First-principles data

Task: estimate the r2SCAN result for Mg₂InSn₃ (space group P4/mmm).
Answer: volume 25 Å³/atom

Task: estimate the r2SCAN result for CaZn₂Al₂Se₆ (space group P1).
Answer: volume 26 Å³/atom

Q: What does HSE06 give for Al₃B₂As₅ (space group Imm2) (biaxial ε_∥ = +3%, (100) plane)?
A: The volume is 20 Å³/atom.

Task: estimate the r2SCAN result for BaSrInNbO₆ (space group F4̄3m).
Answer: volume 14 Å³/atom

Q: What does r2SCAN give for MgIn3Sn2 (space group Cmmm)?
A: The volume is 26 Å³/atom.

Q: What does PBEsol give for Heusler HfPd₂Sn (biaxial ε_∥ = -0.8%, (001) plane)?
A: The volume is 17 Å³/atom.

Task: estimate the r2SCAN result for Mn₄Pt₁₅Zn (space group P4/mmm).
Answer: volume 15 Å³/atom

Q: What does MACE-MPA-0 (machine-learned potential) give for Pb₃SiO₅ (space group I4/mcm)?
A: The volume is 15 Å³/atom.

Q: What does r²SCAN+rVV10 give for Cs₄Hg₃Br₁₀ (space group I4/mmm)?
A: The volume is 36 Å³/atom.

Q: What does optB88-vdW give for SrNbNO₂ (space group P4mm)?
A: The volume is 14 Å³/atom.

Q: What does r2SCAN give for NbPd₂Pt₉ (space group P4/mmm)?
A: The volume is 15 Å³/atom.

Q: What does PET-OMat-S+D3(BJ) (machine-learned potential) give for ordered Al₀.₇₅Ga₀.₂₅Te₀.₅Se₀.₂₅S₀.₂₅ (space group Cm)?
A: The volume is 27 Å³/atom.

Task: estimate the r²SCAN+rVV10 result for NaTl₃Be₂Cl₈ (space group P3̄m1).
Answer: volume 25 Å³/atom

Task: estimate the r2SCAN result for ordered In₀.₂₅Al₀.₇₅Bi (space group Cm).
Answer: volume 34 Å³/atom

Task: estimate the r²SCAN+D3(BJ) result for GaAlBAs₃ (space group P3m1) (at 7.5 gigapascals).
Answer: volume 18 Å³/atom

Q: What does HSE06 give for Ca₂Te₇O₁₆ (space group C2)?
A: The volume is 18 Å³/atom.

Task: estimate the r²SCAN+rVV10 result for ordered AlSb₀.₅P₀.₅ (space group I4̄2d).
Answer: volume 24 Å³/atom

Task: estimate the r2SCAN result for Mg₃NiRu₂Sn₃ (space group P6̄2m).
Answer: volume 17 Å³/atom

Task: estimate the r²SCAN+rVV10 result for Li₃YSc₂Te₆ (space group C2/m).
Answer: volume 27 Å³/atom

Task: estimate the r²SCAN+rVV10 result for BaAgAsS₄ (space group I4̄).
Answer: volume 29 Å³/atom

Task: estimate the SevenNet-l3i5 (machine-learned potential) result for Pd₂Pb (space group P6₃/mmc) (biaxial ε_∥ = -1%, (0001) plane).
Answer: volume 18 Å³/atom

Q: What does r2SCAN give for LaPdGe (space group I4₁md)?
A: The volume is 23 Å³/atom.

Q: What does PBEsol give for Sc2Hg3Sb4 (space group P-43m) (+1.2% uniaxial strain along [110])?
A: The volume is 31 Å³/atom.

Q: What does r2SCAN give for BaScLiSSe₂ (space group Cmcm)?
A: The volume is 24 Å³/atom.

Task: estimate the PBEsol result for TiIr₂Al (space group I4/mmm).
Answer: volume 14 Å³/atom

Q: What does r²SCAN+rVV10 give for Cs4Mg7In2Sn2Sb12 (space group P23)?
A: The volume is 35 Å³/atom.

Task: estimate the HSE06 result for C38-type manganese aluminum germanide (remark: doubtful).
Answer: volume 17 Å³/atom
Experiment gives MnAlGe (P4/nmm) a volume of 15.15 Å³/atom (diffraction).

Q: What does r²SCAN+rVV10 give for NiAu2Sb6 (space group P-31m)?
A: The volume is 24 Å³/atom.

Q: What does r2SCAN give for BaAg₈As₄ (space group I4/m)?
A: The volume is 21 Å³/atom.

Q: What does r2SCAN give for LaPd₂Ga₂ (space group I4/mmm)?
A: The volume is 20 Å³/atom.

Q: What does r2SCAN give for Fe₂TaW₃O₁₂ (space group P1̄)?
A: The volume is 12 Å³/atom.

Q: What does r2SCAN give for Y₃Ru₈B₆ (space group Fmmm)?
A: The volume is 13 Å³/atom.